Calculated properties

## CuClF (space group P21)
DFT (r2SCAN) results
maximum magnetic moment on an individual atom: 0.63 μB
volume magnetization μ0M: 0.00 T
lowest energy among non-FM spin configurations, referenced to FM: -56 meV per magnetic atom

## TiCrO3 (space group Cc)
r2SCAN+U+rVV10 results
remark: the magnetic order is undecided
maximum magnetic moment on an individual atom: 2.36 μB
volume magnetization μ0M: 0.46 T
lowest energy among non-FM spin configurations, referenced to FM: -42 meV per magnetic atom

## BaFe2O4 (space group P-62c)
r2SCAN+U results
maximum magnetic moment on an individual atom: 3.63 μB
volume magnetization μ0M: 0.00 T
lowest energy among non-FM spin configurations, referenced to FM: -354 meV per magnetic atom
measured: BaFe2O4 (gamma, stuffed tridymite, orthorhombic Cmc2_1, Cmc21): ordered moment = 3.74 μB (for Fe, 300 K, neutron powder diffraction)

## Mn2Cu (space group I4/mmm)
DFT (r2SCAN) results
maximum magnetic moment on an individual atom: 3.72 μB
volume magnetization μ0M: 0.00 T
unsigned degree of spin polarisation at EF: 0.0 %
lowest energy among non-FM spin configurations, referenced to FM: -329.3 meV per magnetic atom

## Fe2Ba3O7 (space group P21/m)
r2SCAN+U results
maximum magnetic moment on an individual atom: 3.40 μB
volume magnetization μ0M: 0.00 T
lowest energy among non-FM spin configurations, referenced to FM: -9 meV per magnetic atom

## InNbCo2 (space group Fm-3m)
DFT (r2SCAN) results
maximum magnetic moment on an individual atom: 1.23 μB
volume magnetization μ0M: 0.40 T
unsigned degree of spin polarisation at EF: 95 %
lowest energy among non-FM spin configurations, referenced to FM: 29 meV per magnetic atom

## FeReSi (space group Cmcm)
DFT (r2SCAN) results
maximum magnetic moment on an individual atom: 1.41 μB
volume magnetization μ0M: 0.00 T
unsigned degree of spin polarisation at EF: 0.0 %
lowest energy among non-FM spin configurations, referenced to FM: -26 meV per magnetic atom

## NiCsO3 (space group P63/mmc)
DFT (r2SCAN) results
maximum magnetic moment on an individual atom: 0.24 μB
volume magnetization μ0M: 0.14 T
unsigned degree of spin polarisation at EF: 100 %
lowest energy among non-FM spin configurations, referenced to FM: 5.2 meV per magnetic atom

## Sr2CrRuO6 (space group I4/m)
r2SCAN+U results
maximum magnetic moment on an individual atom: 2.25 μB
volume magnetization μ0M: 0.00 T
lowest energy among non-FM spin configurations, referenced to FM: -236 meV per magnetic atom

## Ce3CuZn2Al3 (space group P-62m)
DFT (PBE) results
maximum magnetic moment on an individual atom: 0.62 μB
volume magnetization μ0M: 0.00 T
unsigned degree of spin polarisation at EF: 0.0 %
lowest energy among non-FM spin configurations, referenced to FM: -1 meV per magnetic atom

## U2MnO6 (space group C2/m)
r2SCAN+U results
maximum magnetic moment on an individual atom: 4.37 μB
volume magnetization μ0M: 0.72 T
lowest energy among non-FM spin configurations, referenced to FM: 1.3 meV per magnetic atom

## szomolnokite (FeSO4·H2O) (space group C2/c)
DFT (r2SCAN) results
maximum magnetic moment on an individual atom: 3.42 μB
volume magnetization μ0M: 0.00 T
lowest energy among non-FM spin configurations, referenced to FM: -14 meV per magnetic atom

## VAl2Li3O6 (space group C2/m)
r2SCAN+U results
maximum magnetic moment on an individual atom: 1.53 μB
volume magnetization μ0M: 0.00 T
lowest energy among non-FM spin configurations, referenced to FM: -3 meV per magnetic atom

## VSiC2 (space group R-3m)
DFT (r2SCAN) results
maximum magnetic moment on an individual atom: 0.59 μB
volume magnetization μ0M: 0.22 T
unsigned degree of spin polarisation at EF: 21 %
lowest energy among non-FM spin configurations, referenced to FM: 10 meV per magnetic atom

## cubic NiSrO3
r2SCAN+U results
maximum magnetic moment on an individual atom: 1.09 μB
volume magnetization μ0M: 0.00 T
unsigned degree of spin polarisation at EF: 100 %
lowest energy among non-FM spin configurations, referenced to FM: 179 meV per magnetic atom

## HgCuO2 (space group P21/c)
DFT (r2SCAN) results
maximum magnetic moment on an individual atom: 0.61 μB
volume magnetization μ0M: 0.00 T
lowest energy among non-FM spin configurations, referenced to FM: -26 meV per magnetic atom

## Ni2MnN (space group Pbcm)
r2SCAN+rVV10 results
maximum magnetic moment on an individual atom: 3.18 μB
volume magnetization μ0M: 0.36 T
unsigned degree of spin polarisation at EF: 41 %
lowest energy among non-FM spin configurations, referenced to FM: -23 meV per magnetic atom

## MnBa3Se5 (space group I4/mcm)
r2SCAN+rVV10 results
maximum magnetic moment on an individual atom: 3.05 μB
volume magnetization μ0M: 0.00 T

## FeCuSiO4 (space group Fdd2)
r2SCAN+rVV10 results
maximum magnetic moment on an individual atom: 3.71 μB
volume magnetization μ0M: 0.00 T
lowest energy among non-FM spin configurations, referenced to FM: -61 meV per magnetic atom

## Ni3U2Si (space group P63/mmc)
DFT (PBEsol) results
maximum magnetic moment on an individual atom: 1.03 μB
volume magnetization μ0M: 0.35 T
unsigned degree of spin polarisation at EF: 41 %
lowest energy among non-FM spin configurations, referenced to FM: 12 meV per magnetic atom

## Ag2Na5F8 (space group Cmmm)
DFT (r2SCAN) results
remark: the magnetic order is undecided
maximum magnetic moment on an individual atom: 0.38 μB
volume magnetization μ0M: 0.06 T
unsigned degree of spin polarisation at EF: 89 %
lowest energy among non-FM spin configurations, referenced to FM: 0.0 meV per magnetic atom

## Sr2Pd3O4Cl2 (space group I4/mmm)
DFT (r2SCAN) results
maximum magnetic moment on an individual atom: 0.07 μB
volume magnetization μ0M: 0.02 T
unsigned degree of spin polarisation at EF: 50 %
lowest energy among non-FM spin configurations, referenced to FM: 1 meV per magnetic atom

## SnCu2S4 (space group I-4)
DFT (r2SCAN) results
remark: the magnetic order is undecided
maximum magnetic moment on an individual atom: 0.16 μB
volume magnetization μ0M: 0.06 T
unsigned degree of spin polarisation at EF: 6 %
lowest energy among non-FM spin configurations, referenced to FM: 1.8 meV per magnetic atom

## Mn2GeO4 (space group Pbam)
r2SCAN+U results
maximum magnetic moment on an individual atom: 4.19 μB
volume magnetization μ0M: 0.00 T
lowest energy among non-FM spin configurations, referenced to FM: -75 meV per magnetic atom

## MnBa2KTe4Br (space group I4/mcm)
DFT (PBE) results
maximum magnetic moment on an individual atom: 3.06 μB
volume magnetization μ0M: 0.00 T
lowest energy among non-FM spin configurations, referenced to FM: -26 meV per magnetic atom

## Be2MnB2 (space group I4/mmm)
DFT (r2SCAN) results
maximum magnetic moment on an individual atom: 2.91 μB
volume magnetization μ0M: 0.00 T
unsigned degree of spin polarisation at EF: 0.0 %
lowest energy among non-FM spin configurations, referenced to FM: -81.3 meV per magnetic atom

## Fr3FeCl5 (space group Cmcm)
r2SCAN+U+rVV10 results
maximum magnetic moment on an individual atom: 3.57 μB
volume magnetization μ0M: 0.00 T
lowest energy among non-FM spin configurations, referenced to FM: -2 meV per magnetic atom

## FeC2N2 (space group P-31m)
r2SCAN+rVV10 results
maximum magnetic moment on an individual atom: 3.38 μB
volume magnetization μ0M: 0.00 T
lowest energy among non-FM spin configurations, referenced to FM: -4 meV per magnetic atom

## Y2Fe9S8 (space group C2/m)
DFT (r2SCAN) results
maximum magnetic moment on an individual atom: 3.21 μB
volume magnetization μ0M: 1.03 T
unsigned degree of spin polarisation at EF: 100 %
lowest energy among non-FM spin configurations, referenced to FM: 17 meV per magnetic atom

## MnMg2BaS4 (space group I-42m)
DFT (r2SCAN) results
maximum magnetic moment on an individual atom: 4.18 μB
volume magnetization μ0M: 0.00 T
lowest energy among non-FM spin configurations, referenced to FM: -5 meV per magnetic atom

## VNiLiF7 (space group C2)
r2SCAN+U results
maximum magnetic moment on an individual atom: 1.74 μB
volume magnetization μ0M: 0.00 T
lowest energy among non-FM spin configurations, referenced to FM: -5.6 meV per magnetic atom

## CoTi3B2 (space group Pmm2)
DFT (r2SCAN) results
maximum magnetic moment on an individual atom: 1.37 μB
volume magnetization μ0M: 0.10 T
unsigned degree of spin polarisation at EF: 29 %
lowest energy among non-FM spin configurations, referenced to FM: 1 meV per magnetic atom